formula & space group & case & method & mean atomic volume [A^3/atom] & lab value \\
\hline
KCaCoH$_{6}$ & No. 216 & - & r²SCAN & 10.8 & - \\
C$_{3}$H$_{6}$N$_{8}$ & No. 2 & at 4 GPa & r²SCAN+D3(BJ)-ATM & 7.4 & C3H6N8 (P-1) at ambient pressure: volume 8.57 Å³/atom (150 K, diffraction) \\